First-principles data

Crystal, Symmetry, System, Method, Result, expt.
chalcopyrite silver thiogallate, -, "Lu_Ag defect, 1 out of 10", r2SCAN, a 5.763 Å; length of lattice vector c 10.66 Å; average nearest-neighbor distance at the 4-coordinate dopant site 2.574 Å; per-atom volume change ΔV/V0 2.856 %, -
Li2Na2O2S2Zr, #12, -, HSE06, a 11.93 Å; cell parameter along the b axis 3.394 Å; length of lattice vector c 8.296 Å; ρ_calc 3.035 g cm⁻³; mean nearest-neighbour (NN) spacing 2.188 Å; β angle of the conventional unit cell 126.3 degrees, -
FeNi2O6Rh, #146, "R3 configuration, 100% heteroatomic pairs", r2SCAN, a 4.988 Å; length of lattice vector c 13.56 Å; ρ_calc 6.346 g cm⁻³; mean nearest-neighbour (NN) spacing 1.947 Å, -
Ca6Se8Zr, #225, +2.4% (111) biaxial strain, r2SCAN, a 11.90 Å; ρ_calc 3.799 g cm⁻³; mean nearest-neighbour (NN) spacing 2.862 Å; min. Zr–1NN distance 2.743 Å; largest Zr–ligand distance in the first coordination shell 2.743 Å; perpendicular strain ε⊥ along the (111) normal -1.700 %, -
Te4TiZr, #10, uniaxial [001] strain of -1%, r2SCAN+D3(BJ), a 6.619 Å; cell parameter along the b axis 3.895 Å; length of lattice vector c 6.670 Å; ρ_calc 6.272 g cm⁻³; mean nearest-neighbour (NN) spacing 2.801 Å; min. Zr–1NN distance 2.862 Å, "Te4TiZr (P2/m): c = 6.55 Å (X-ray diffraction, on the paper's own axes)"
In3GaAs4, P-4m2, +0.75% biaxial strain in the (110) plane, r2SCAN, a 4.237 Å; length of lattice vector c 12.12 Å; ρ_calc 5.451 g cm⁻³; mean nearest-neighbour (NN) spacing 2.588 Å; min. As–1NN distance 2.510 Å; largest As–ligand distance in the first coordination shell 2.641 Å, -
GaMnMoN, #164, -, PBEsol, a 2.835 Å; length of lattice vector c 13.20 Å, -
As4Ga4In3P3, #8, -, r2SCAN, a 7.056 Å; cell parameter along the b axis 4.073 Å; length of lattice vector c 23.53 Å, -
MoRu5, #65, +1% (001) biaxial strain, r2SCAN, a 3.850 Å; cell parameter along the b axis 11.63 Å; length of lattice vector c 3.769 Å; ρ_calc 11.84 g cm⁻³; mean nearest-neighbour (NN) spacing 2.676 Å; min. Ru–1NN distance 2.667 Å, -
CdZnS2, R3m, -1.6% uniaxial strain along [0001], r2SCAN, a 3.988 Å; length of lattice vector c 19.40 Å; ρ_calc 4.511 g cm⁻³; mean nearest-neighbour (NN) spacing 2.378 Å; min. Zn–1NN distance 2.309 Å; largest Zn–ligand distance in the first coordination shell 2.398 Å, -
copper(I) hydride, #186, +2.4% (0001) biaxial strain, PBEsol, a 2.897 Å; length of lattice vector c 4.365 Å; ρ_calc 6.756 g cm⁻³; mean nearest-neighbour (NN) spacing 1.717 Å; min. Cu–1NN distance 1.717 Å; largest Cu–ligand distance in the first coordination shell 1.736 Å, "unstrained CuH (wurtzite (B4), P63mc): density 6.38 g/cm³; unstrained CuH (wurtzite, P63mc): a = 2.899, c = 4.623 Å"
cristobalite-type germania, #92, "Sn_Ge defect, 1 out of 8", r2SCAN, a 5.026 Å; length of lattice vector c 7.246 Å; average nearest-neighbor distance at the 4-coordinate dopant site 1.939 Å; per-atom volume change ΔV/V0 3.623 %, -
Mo9W, #123, "Ta_W defect, 1 out of 4", r2SCAN, a 3.157 Å; length of lattice vector c 15.75 Å; average nearest-neighbor distance at the 8-coordinate dopant site 2.752 Å; per-atom volume change ΔV/V0 0.260 %, -
AgNi4Ti, #216, under 10 GPa, r2SCAN, a 6.550 Å; ρ_calc 9.231 g cm⁻³; mean nearest-neighbour (NN) spacing 2.447 Å; mean bond length between the Ag site and its 16 nearest neighbours 2.745 Å, -
Ti3Pt2NiSi3, P3m1, -, r2SCAN, a 4.078 Å; length of lattice vector c 9.997 Å; ρ_calc 7.806 g cm⁻³; mean nearest-neighbour (NN) spacing 2.458 Å; separation of the closest pair of atoms 2.379 Å, -
AlS8V4, #216, -, PBEsol, a 9.507 Å, "a = 9.688 Å (single crystal, single-crystal X-ray diffraction)"
orthorhombic iodine, #64, -, r2SCANh, a 7.711 Å; cell parameter along the b axis 4.664 Å; length of lattice vector c 9.905 Å, "a = 4.78, c = 9.77 Å (on the paper's own axes)"
KLiO2Zn, #12, uniaxial [001] strain of +3.6%, r2SCAN, a 10.78 Å; cell parameter along the b axis 3.316 Å; length of lattice vector c 8.501 Å; ρ_calc 3.658 g cm⁻³; mean nearest-neighbour (NN) spacing 2.129 Å; min. O–1NN distance 1.930 Å, -
hcp lutetium, -, +3% (11-20) biaxial strain, r2SCAN, a 3.570 Å; length of lattice vector c 5.614 Å; ρ_calc 9.602 g cm⁻³; mean nearest-neighbour (NN) spacing 3.448 Å; min. Lu–1NN distance 3.448 Å; largest Lu–ligand distance in the first coordination shell 3.570 Å, "unstrained Lu (P63/mmc): a = 3.503 Å; unstrained Lu (hexagonal, P63/mmc): density 9.84 g/cm³ (298 K)"
UB2, P6/mmm, -, SCAN, a 3.032 Å; length of lattice vector c 4.018 Å, "a = 3.136, c = 3.988 Å (AlB2 type)"
As3Cd4Na, #166, "Bi_Cd defect (4-fold site), 1 out of 16", r2SCAN, a 4.518 Å; length of lattice vector c 34.15 Å; average nearest-neighbor distance at the 4-coordinate dopant site 2.926 Å; per-atom volume change ΔV/V0 2.404 %, -
Cl6KV, #216, -, HSE06, a 9.882 Å; ρ_calc 2.084 g cm⁻³; mean nearest-neighbour (NN) spacing 2.403 Å, -
TaAuAl, P4/nmm, -, r2SCAN, a 3.414 Å; length of lattice vector c 8.781 Å; ρ_calc 13.14 g cm⁻³; mean nearest-neighbour (NN) spacing 2.712 Å, -
Ba2SeSr2Te7Ti2, #1, under 2 GPa, PBEsol, a 7.098 Å; cell parameter along the b axis 7.106 Å; length of lattice vector c 9.387 Å; ρ_calc 5.623 g cm⁻³; mean nearest-neighbour (NN) spacing 2.734 Å; min. Te–1NN distance 2.549 Å, -
Al7As5Sb2, R3m, at 3 GPa, HSE06, a 4.062 Å; length of lattice vector c 69.75 Å; ρ_calc 4.034 g cm⁻³; mean nearest-neighbour (NN) spacing 2.463 Å; min. Al–1NN distance 2.430 Å; largest Al–ligand distance in the first coordination shell 2.620 Å, -
Co6Ni5Pt, #71, -, r2SCAN, a 3.489 Å; cell parameter along the b axis 7.308 Å; length of lattice vector c 10.47 Å; ρ_calc 10.48 g cm⁻³; mean nearest-neighbour (NN) spacing 2.443 Å, -
Ba2LaO6Ta, #12, -, r2SCAN, a 10.53 Å; cell parameter along the b axis 6.094 Å; length of lattice vector c 6.169 Å; β angle of the conventional unit cell 125.1 degrees, -
sodium peroxide, #189, -, optB86b-vdW, a 6.209 Å; length of lattice vector c 4.464 Å, "a = 6.208, c = 4.46 Å (diffraction)"
GeNiPd, #11, -, r2SCAN, a 3.616 Å; cell parameter along the b axis 3.607 Å; length of lattice vector c 6.208 Å; ρ_calc 9.752 g cm⁻³; mean nearest-neighbour (NN) spacing 2.390 Å; average distance from Ge to its 9 nearest neighbors 2.500 Å, "GeNiPd (PbFCl type, P4/nmm): density 9.74 g/cm³ (X-ray density, X-ray diffraction)"
iodine azide, #36, under 4 GPa, HSE06+D3, a 5.735 Å; cell parameter along the b axis 12.06 Å; length of lattice vector c 3.950 Å; ρ_calc 4.107 g cm⁻³; mean nearest-neighbour (NN) spacing 1.399 Å; mean first-shell distance ⟨R⟩ for the I site 2.105 Å, -
NiRuW2, #123, -, r2SCAN, a 3.811 Å; length of lattice vector c 3.824 Å; ρ_calc 15.77 g cm⁻³; mean nearest-neighbour (NN) spacing 2.695 Å, -
Y2FeC2, C2/m, -, PBEsol, a 10.76 Å; cell parameter along the b axis 4.971 Å; length of lattice vector c 6.605 Å; ρ_calc 5.674 g cm⁻³; mean nearest-neighbour (NN) spacing 2.067 Å; β angle of the conventional unit cell 121.4 degrees, -